DFT results

| crystal | space group | case | method | remark | result | measured |
|---|---|---|---|---|---|---|
| orthorhombic SNF3 | Pnma | at p = 6 GPa | HSE06+D3 | - | length of lattice vector a 6.652 Å; lattice constant b 5.578 Å; c lattice constant 6.360 Å; ρ 2.901 g cm⁻³; mean nearest-neighbor separation 1.476 Å; shortest N–neighbor distance in the first coordination shell 1.397 Å | - |
| monoclinic KNaTl2I4 | P2/m | +3% uniaxial deformation along [100] | r²SCAN | - | length of lattice vector a 8.715 Å; lattice constant b 4.839 Å; c lattice constant 8.445 Å; ρ 4.828 g cm⁻³; mean nearest-neighbor separation 3.419 Å; shortest Na–neighbor distance in the first coordination shell 3.353 Å | - |
| orthorhombic Sc3SiS2 | Immm | (001)-plane biaxial strain: -0.5% | r²SCAN | - | length of lattice vector a 3.721 Å; lattice constant b 5.274 Å; c lattice constant 11.35 Å; ρ 3.385 g cm⁻³; mean nearest-neighbor separation 2.637 Å; shortest S–neighbor distance in the first coordination shell 2.637 Å | - |
| monoclinic Ge7S2Se2Te3 | Cm | - | r²SCAN | - | length of lattice vector a 7.700 Å; lattice constant b 4.009 Å; c lattice constant 23.00 Å | - |
| FeTe2O5Br | P21/c | - | AM05 | - | length of lattice vector a 13.471 Å; lattice constant b 6.628 Å; c lattice constant 14.385 Å; unit cell parameter beta 108.19 degrees | - |
| tetragonal Rb2TiCl4Br2 | I4/mmm | (001)-plane biaxial strain: +2.4% | HSE06 | - | length of lattice vector a 7.496 Å; c lattice constant 10.18 Å; ρ 3.023 g cm⁻³; mean nearest-neighbor separation 2.678 Å; shortest Cl–neighbor distance in the first coordination shell 2.339 Å; maximum first-shell Cl–neighbour separation r_max 2.339 Å | - |
| tetragonal CaZr2Pd9 | P4/mmm | - | r²SCAN | - | length of lattice vector a 4.023 Å; c lattice constant 12.12 Å | - |
| scheelite-type SrMoO4 | - | - | GGA-PBEsol | - | length of lattice vector a 5.385 Å; c lattice constant 11.907 Å | a = 5.39, c = 12.02 Å (tetragonal) |
| tetragonal ZrTiZn | I4mm | - | r²SCAN | - | length of lattice vector a 3.167 Å; c lattice constant 10.91 Å; ρ 6.203 g cm⁻³; mean nearest-neighbor separation 2.803 Å | - |
| Ag2Cu3NiSn2 | Pm | - | r²SCAN | - | length of lattice vector a 4.798 Å; lattice constant b 4.403 Å; c lattice constant 5.826 Å | - |
| orthorhombic Y4AlS3 | Cmmm | phosphorus-for-sulfur substitution (PS) (site 2 of 2), on 1 of 12 sublattice sites | r²SCAN | - | length of lattice vector a 8.192 Å; lattice constant b 11.42 Å; c lattice constant 3.905 Å; average of the 6 shortest interatomic distances from the doping site 2.808 Å; volumetric strain based on volume per atom 0.552 % | - |
| trigonal CsK2Cl3 | P-3m1 | - | r²SCAN | - | length of lattice vector a 4.587 Å; c lattice constant 11.43 Å; ρ 2.531 g cm⁻³; mean nearest-neighbor separation 3.222 Å | - |
| monoclinic MoNbAs3 | C2/m | (100)-plane biaxial strain: -2.4% | r²SCAN | - | length of lattice vector a 13.79 Å; lattice constant b 3.224 Å; c lattice constant 9.807 Å; ρ 7.716 g cm⁻³; mean nearest-neighbor separation 2.512 Å; shortest Mo–neighbor distance in the first coordination shell 2.488 Å | - |
| trigonal TlGaSTe | P3m1 | (0001)-plane biaxial strain: +2% | r2SCAN+D3(BJ) | - | length of lattice vector a 4.080 Å; c lattice constant 16.41 Å; ρ 6.090 g cm⁻³; mean nearest-neighbor separation 2.620 Å; shortest Tl–neighbor distance in the first coordination shell 2.609 Å; maximum first-shell Tl–neighbour separation r_max 2.849 Å | - |
| tetragonal Y2RuCo | P4/mmm | nickel-for-cobalt substitution (NiCo), on 1 of 8 sublattice sites | r²SCAN | doubtful: the cells may be in different spin or electronic states, so their differences needn't come from the stated change | length of lattice vector a 4.798 Å; c lattice constant 3.385 Å; average of the 8 shortest interatomic distances from the doping site 2.949 Å; volumetric strain based on volume per atom 2.338 % | - |
| rhombohedral Nb2V3Fe | R-3m | zinc-for-iron substitution (Zn_Fe), on 1 of 4 sublattice sites | r²SCAN | - | length of lattice vector a 5.001 Å; c lattice constant 12.16 Å; average of the 6 shortest interatomic distances from the doping site 2.567 Å; volumetric strain based on volume per atom 1.057 % | - |
| orthorhombic Sc4InAlN6 | Pmm2 | tin-for-indium substitution (SnIn), on 1 of 4 sublattice sites | r²SCAN | - | length of lattice vector a 3.146 Å; lattice constant b 4.487 Å; c lattice constant 9.419 Å; average of the 6 shortest interatomic distances from the doping site 2.195 Å; volumetric strain based on volume per atom -0.346 % | - |
| monoclinic In6S7 | P2_1/m | - | r2SCAN+D4 | - | length of lattice vector a 9.122 Å; lattice constant b 3.891 Å; c lattice constant 17.254 Å; unit cell parameter beta 101.86 degrees | a = 9.088 Å (on the paper's own axes) |
| CoNiCu2 | P-6m2 | - | r²SCAN | - | length of lattice vector a 2.475 Å; c lattice constant 8.349 Å; ρ 9.178 g cm⁻³; mean nearest-neighbor separation 2.475 Å; separation of the closest pair of atoms 2.475 Å | - |
| In5PAs3Sb | R3m | - | r²SCAN | - | length of lattice vector a 4.354 Å; c lattice constant 53.42 Å; ρ 5.405 g cm⁻³; mean nearest-neighbor separation 2.638 Å | - |
| Sc5Si3 | P63/mcm | - | rVV10 | - | length of lattice vector a 7.898 Å; c lattice constant 5.827 Å | a = 7.861, c = 5.812 Å (Mn5Si3 type) |
| L12 Fe3Pt | Pm-3m | - | LDA | - | length of lattice vector a 3.560 Å | a = 3.73 Å (L1_2, ordered, below 850 C) |
| trigonal Ir3Si2 | P-3m1 | - | r²SCAN | - | length of lattice vector a 3.985 Å; c lattice constant 5.154 Å; ρ 14.82 g cm⁻³; mean nearest-neighbor separation 2.415 Å; average nearest-neighbor distance around Si (CN = 8) 2.488 Å | Ir3Si2 (hexagonal, P63/mmc): density 15.22 g/cm³ |
| La5Ir2Sb | Fmmm | In substituting for Sb, 1 in 4 | GGA-PBEsol | - | length of lattice vector a 11.35 Å; lattice constant b 11.36 Å; c lattice constant 13.79 Å; average of the 10 shortest interatomic distances from the doping site 3.423 Å; volumetric strain based on volume per atom 0.396 % | - |
| Ba2LaNbO6 | I4/m | - | HSE06 | - | length of lattice vector a 6.057 Å; c lattice constant 8.723 Å; ρ 6.251 g cm⁻³; mean nearest-neighbor separation 2.186 Å | - |
| VTl2F4 | I4/mmm | +1.6% biaxial strain in the (001) plane | r²SCAN | - | length of lattice vector a 4.199 Å; c lattice constant 13.79 Å; ρ 7.317 g cm⁻³; mean nearest-neighbor separation 2.274 Å; shortest V–neighbor distance in the first coordination shell 2.058 Å; maximum first-shell V–neighbour separation r_max 2.100 Å | - |
| monoclinic ZnInGaSe2Te2 | C2 | - | GGA-PBEsol | - | length of lattice vector a 8.206 Å; lattice constant b 11.32 Å; c lattice constant 5.926 Å; ρ 5.537 g cm⁻³; mean nearest-neighbor separation 2.522 Å; angle β between the conventional lattice vectors a and c 133.8 degrees | - |
| orthorhombic BaNiGe | Cmce | - | r²SCAN | - | length of lattice vector a 10.07 Å; lattice constant b 7.745 Å; c lattice constant 7.746 Å; ρ 5.907 g cm⁻³; mean nearest-neighbor separation 2.633 Å; separation of the closest pair of atoms 2.270 Å | - |
| merenskyite (PdTe2) | - | - | HSE06 | - | length of lattice vector a 4.081 Å; c lattice constant 5.170 Å | a = 4.037, c = 5.132 Å (merenskyite) |
| Cu2ZnSnS3Se | Cc | +3% biaxial strain in the (001) plane | r²SCAN | - | length of lattice vector a 11.26 Å; lattice constant b 8.046 Å; c lattice constant 7.584 Å; ρ 4.703 g cm⁻³; mean nearest-neighbor separation 2.347 Å; shortest Se–neighbor distance in the first coordination shell 2.458 Å | - |
| SnGe2SSe5 | Cm | - | HSE06+D3 | - | length of lattice vector a 6.296 Å; lattice constant b 10.87 Å; c lattice constant 6.300 Å; ρ 5.320 g cm⁻³; mean nearest-neighbor separation 2.505 Å; angle β between the conventional lattice vectors a and c 90.69 degrees | - |
| yellow-phase CsPbI3 | - | - | r2SCAN+D3 | - | length of lattice vector a 10.519 Å; lattice constant b 4.807 Å; c lattice constant 17.833 Å | a = 10.434, b = 4.79, c = 17.761 Å (293 K, diffraction, on the paper's own axes) |